| compound | space group | case | observed | theory | remark | result |
|---|---|---|---|---|---|---|
| monoclinic Cu1 Ge1 Pd5 | C2/c, monoclinic | - | - | DFT-r2SCAN | - | formation energy -0.26 eV/atom |
| rhombohedral C7 Hf3 Si4 | R3m, rhombohedral | on the lattice of Ti3Si4C7 | - | DFT-HSE06 | - | calculated band gap 1.41 eV |
| silver copper sulfide (010)/barium stannate (100) interface | - | - | - | r2SCAN+rVV10 | - | ideal work of separation 0.753 J/m²; smallest cross-interface atomic separation 2.27 Å; interfacial dipole energy 0.376 eV |
| cubic Ca1 Cu1 Pt1 Y1 | F-43m, cubic | - | - | DFT-r2SCAN | - | plasma energy ħω_p 5.70 eV; r.m.s. Fermi speed 6.56 ×10⁵ m/s; λ × ρ0 10.3 ×10⁻¹⁶ Ω m² |
| trigonal Ni31 Si12 | P321, trigonal | (10-10) slab, Ni termination above Ni2Si | - | DFT-r2SCAN | - | γ_surf 2.22 J/m² |
| LiSrBO3 | P21/c | - | - | DFT-r2SCAN | - | RMS atomic displacement (Li, a axis, 298 K) 0.111 Å; rms vibrational amplitude of Li in the b direction at 298 K 0.103 Å; Li c-axis RMS displacement at 298 K 0.110 Å; RMS atomic displacement (Sr, a axis, 298 K) 0.093 Å; rms vibrational amplitude of Sr in the b direction at 298 K 0.078 Å; Sr c-axis RMS displacement at 298 K 0.091 Å |
| monoclinic Ag6 O8 Re2 Se1 Te1 | P21, monoclinic | - | - | HSEsol | - | calculated band gap 1.87 eV |
| Chevrel-phase Mo3S4 | - | - | - | DFT-r2SCAN | - | L* (CIELAB colour) 70; CIELAB a* 1; b* (CIELAB color) -1; metric chroma C*ab 1 |
| orthorhombic B24 K3 Lu1 | Amm2, orthorhombic | - | - | DFT-r2SCAN | - | N(EF) 0.090 per eV per atom |
| triclinic ordered Rb0.5Na0.5O2 | P-1, triclinic | - | - | DFT-r2SCAN | - | Vzz at the Rb nucleus 3.75 ×10²¹ V/m²; asymmetry parameter of the electric field gradient at Rb 0.34; modulus of the rubidium nuclear quadrupole coupling e²Qq/h 12.1 MHz; highest Rb NQR frequency 6.17 MHz; Vzz at the Na nucleus 0.59 ×10²¹ V/m²; asymmetry parameter of the electric field gradient at Na 0.82 |
| YZrMn4Ge4 | P4/mmm | - | - | DFT-r2SCAN | - | cell volume per atom 17.2 Å3/atom |
| orthorhombic Pd1 Pt1 S2 | Pmmm, orthorhombic | - | - | DFT-r2SCAN | - | single-crystal elastic constant C11 166 GPa; single-crystal elastic constant C12 51.0 GPa; single-crystal elastic constant C13 110 GPa; single-crystal elastic constant C22 206 GPa; single-crystal elastic constant C23 114 GPa; single-crystal elastic constant C33 280 GPa |
| PtSi | Pm-3m | - | PtSi (phase not stated): band gap = 0 eV (metallic, no gap) | GW (G₀W₀@PBE) | - | calculated band gap 0.00 eV |
| orthorhombic Cu3 Hf3 Ti2 | Immm, orthorhombic | - | - | DFT-r2SCAN | - | N(EF) 0.96 per eV per atom |
| tetragonal ordered MgSe0.5S0.5 | I-42d, tetragonal | - | - | DFT-r2SCAN | - | piezoelectric stress coefficient e33 maximized over crystal orientation 0.30 C m⁻²; maximum d33 over all directions 5.2 pC/N; largest shear piezoelectric strain coefficient 9.1 pC/N; magnitude of the hydrostatic piezoelectric coefficient dh 0.0 pC/N; longitudinal g_max 87.2 mV m/N; largest squared electromechanical coupling coefficient for thickness vibration 1.7 % |
| rhombohedral Ga1 Te1 | R3m, rhombohedral | - | - | r2SCAN+rVV10 | - | per cent change in a-axis length for a unit-cell volume change of 1 per cent 0.15; percentage change in lattice constant c for a volume change of 1% 0.69 |
| Ba4AsPCl2 | P2/m | - | - | r2SCAN+rVV10 | - | electron effective mass in a direction tilted 7 degrees from the perpendicular to the ab plane 0.45 m₀; conduction-band effective mass at 7° from the a axis 0.48 m₀; electron mass parallel to the b-axis 0.49 m₀ |
| monoclinic Ba1 Ge2 O7 Ti1 | C2, monoclinic | - | - | r2SCAN shifted to the HSE06 gap | - | lowest photon energy with direct absorption coefficient α_dir ≥ 1 μm⁻¹ 4.72 eV; calculated offset of the absorption onset above the band gap 0.17 eV; lowest photon energy with direct absorption coefficient α_dir ≥ 10 μm⁻¹ 5.14 eV; direct optical absorption coefficient α at λ = 589 nm 0.00 per μm; limiting efficiency of a 0.5-micrometre-thick solar cell based on the direct absorption spectrum 0.0 % |
| rhombohedral Cl18 Pu1 Ta6 | R-3, rhombohedral | - | - | r2SCAN+U | - | spontaneous magnetization 0.070 T |
| P4/mbm Nb3B2(100) on Pm-3m Ca3SnO(110) | - | - | - | r2SCAN+rVV10 | - | smallest cross-interface atomic separation 2.55 Å; interfacial dipole energy 1.90 eV |
| tetragonal Au1 Cs5 O2 Te1 | P4/mmm, tetragonal | - | - | DFT-PBEsol | doubtful | electron band mass 0.56 m₀ |
| strontium telluride (100)/barium stannate (100) heterointerface | - | - | - | r2SCAN+rVV10 with HSE06 band edges | - | valence band discontinuity ΔEv (positive if higher in SrTe) 2.32 eV; conduction band discontinuity ΔEc (positive if higher in SrTe) 1.93 eV |
| orthorhombic Be1 Li2 Se4 Si2 Te2 | Fdd2, orthorhombic | - | - | r2SCANh | - | cell volume per atom 24.4 Å3/atom |
| orthorhombic Ba1 Cu3 O4 | Cmmm, orthorhombic | point defect Rb_{Ba}, 1 in 4 | - | r2SCAN+D3(BJ)-ATM | - | total spin magnetic moment of the cell 3 Bohr magnetons; largest local magnetic moment (spin contribution) 0.524 Bohr magnetons |
| BaSi6ON8 | Imm2 | S on N's site, site 4c at 0.23 0 0.44, in the growth that favours it most | - | r2SCAN with HSE06 band edges | - | ΔHf (EF = E_VBM + Eg/2) 2.17 eV |
| cotunnite-type CaH2 | Pnma, orthorhombic | - | a = 5.945, b = 3.592, c = 6.805 Å (powder X-ray diffraction, on the paper's own axes) | DFT-r2SCAN | - | a-axis lattice constant 5.888 Å; lattice parameter b 3.555 Å; c 6.759 Å |
| monoclinic Al1 Cu1 Y1 | C2/m, monoclinic | - | - | DFT-HSE06 | doubtful: it includes the strain energy of another functional's geometry | formation energy -0.45 eV/atom |
| triclinic Co1 Mg1 O7 P2 | P-1, triclinic | - | - | r2SCAN+U | - | Pugh ratio (K/G) 1.97; longitudinal speed of sound 7.42 km s⁻¹; transverse sound velocity 4.08 km s⁻¹; average acoustic velocity 4.55 km s⁻¹; Debye temperature θD 611 K; minimum lattice thermal conductivity κ_min 1.8 W/mK |
| USb2 | P4/nmm | +1.5% uniaxial strain along [100], other dimensions held | unstrained USb2 (P4/nmm): ordered moment = 1.88 μB (for U) | DFT-r2SCAN | doubtful: the cells may be in different spin or electronic states, so their differences needn't come from the stated change | average DOS within approximately ±0.4 eV of the Fermi level 0.842 states/eV per atom; largest local magnetic moment (spin contribution) 2.186 Bohr magnetons |
| V3(BO3)2 | Pnnm | double counting: following, bands: r2scan, kelvin: 600 | - | r2SCAN+DMFT at 600 K | - | magnetic-ion contribution to the states at the poorer edge of the DMFT gap (0 if there is no gap or a wide band sets it) 71 % |
| rhombohedral Ga4 Ni1 Pd2 Y1 | R-3m, rhombohedral | - | - | DFT-r2SCAN | - | spectral width of the indefinite-permittivity range 0.00 eV; average interband ε₂ between 800 and 2500 nm 32 |
| monoclinic Au2 Ir1 Se6 W1 | P21/m, monoclinic | no spin | - | r2SCAN+rVV10 | - | crystallographic density Dx 8.87 g/cm3; atomization energy per atom 4.24 eV/atom; Fermi-level density of states 0.171 per eV per atom |